rhombohedral Ga2AlBAs4 [R3m] was studied in PBEsol, where its average volume per atom equals 20.4 Å3/atom.
trigonal KTlCaCl6 (potassium thallium calcium chloride) [P-31c] was studied in r2SCAN+rVV10, where its average volume per atom equals 30.1 Å3/atom.
Within r2SCAN+rVV10, tetragonal BaZnBiF (barium zinc bismuth fluoride) [P4/nmm] is found to have an average volume per atom of 24.6 Å3/atom.
Within r2SCAN+rVV10, tetragonal BaCuSi (barium copper silicide) [P4/nmm] is found to have an average volume per atom of 27.8 Å3/atom.
Within r2SCAN+SOC, cubic intermetallic Nb6PtAl [Pm-3] is found to have an average volume per atom of 17.3 Å3/atom.
Ta2CrIr [P4/mmm] was studied in SCAN, where its average volume per atom equals 15.0 Å3/atom.
In experiments on ScRh3 (Pm-3m), the volume is 14.83 Å³/atom (diffraction). Within RPBE, ScRh3 [Pm-3m] is found to have an average volume per atom of 15.5 Å3/atom.
Within r²SCAN, cubic intermetallic UCo4Al [F-43m] is found to have an average volume per atom of 12.8 Å3/atom.
Within HSE06, orthorhombic K2CdFCl3 [Immm] is found to have an average volume per atom of 26.5 Å3/atom.
Within r2SCAN+rVV10, monoclinic Ag2CdGeTeSe3 [Cm] is found to have an average volume per atom of 27.2 Å3/atom.
monoclinic Ca7TiIr16O48 (calcium titanium iridium oxide) [C2/m] was studied in r²SCAN, where its average volume per atom equals 12.4 Å3/atom.
Within MACE-MPA-0 (machine-learned potential), orthorhombic CdBe3S3Se [Pmm2] (-1.5% [100] uniaxial strain) is found to have an average volume per atom of 17.6 Å3/atom.
Within PBEsol, tetragonal Ca2Ir2AlSi (calcium iridium aluminum silicide) [P4mm] is found to have an average volume per atom of 20.3 Å3/atom.
YPdP [P63/mmc] was studied in HSE06, where its average volume per atom equals 18.6 Å3/atom.
Within r²SCAN, ZnNi2In [P63/mmc] is found to have an average volume per atom of 14.1 Å3/atom.
Cu3AgBi2O8 [P-1] was studied in PBEsol, where its average volume per atom equals 11.9 Å3/atom.
Within r²SCAN, monoclinic intermetallic Ca2Sc3Sn4 [P21/c] is found to have an average volume per atom of 26.1 Å3/atom.
monoclinic Ti2Bi5O12 (titanium bismuth oxide) [C2/m] was studied in PBEsol, where its average volume per atom equals 13.9 Å3/atom.
NaAuPaTe3 [P21/m] was studied in r2SCAN+rVV10, where its average volume per atom equals 30.5 Å3/atom.
Measurements on TiPt3 (Pm-3m) at ambient pressure find a volume of 14.80 Å³/atom (diffraction). Cu3Au-type TiPt3 (pressurized to 4 GPa) was studied in PBEsol, where its average volume per atom equals 14.6 Å3/atom.
tetragonal intermetallic RhPd8 [I4/mmm] was studied in r²SCAN, where its average volume per atom equals 14.9 Å3/atom.
Ti2CoAl2 [I4mm] was studied in PBEsol, where its average volume per atom equals 14.3 Å3/atom.
Within HSE12+SOC, tetragonal intermetallic CaAuAg3 [I4mm] is found to have an average volume per atom of 22.0 Å3/atom.
Within PBEsol, NiAs-type BaO [P63/mmc] (-1% biaxial strain in the (11-20) plane) is found to have an average volume per atom of 19.7 Å3/atom.
tetragonal intermetallic Ti2WPd [P4/mmm] was studied in r²SCAN, where its average volume per atom equals 15.5 Å3/atom.
trigonal intermetallic Ba3SrZn8 [P3m1] was studied in r²SCAN, where its average volume per atom equals 24.4 Å3/atom.
Within r²SCAN, cubic AcSb (actinium antimonide) [Fm-3m] is found to have an average volume per atom of 39.4 Å3/atom.
cubic PtAlSi (platinum aluminum silicide) [F-43m] was studied in r²SCAN, where its average volume per atom equals 16.2 Å3/atom.
Ca11(CN2)2N6 [P42/mnm] was studied in r²SCAN, where its average volume per atom equals 16.3 Å3/atom.
AsTe2Se6 [C2/m] was studied in vdW-DF-cx, where its average volume per atom equals 25.2 Å3/atom.
orthorhombic Sm2PdO4 (samarium palladium oxide) [Cmce] was studied in r²SCAN, where its average volume per atom equals 13.9 Å3/atom.
Within rSCAN, cubic intermetallic CrAu3 [Pm-3m] is found to have an average volume per atom of 17.1 Å3/atom.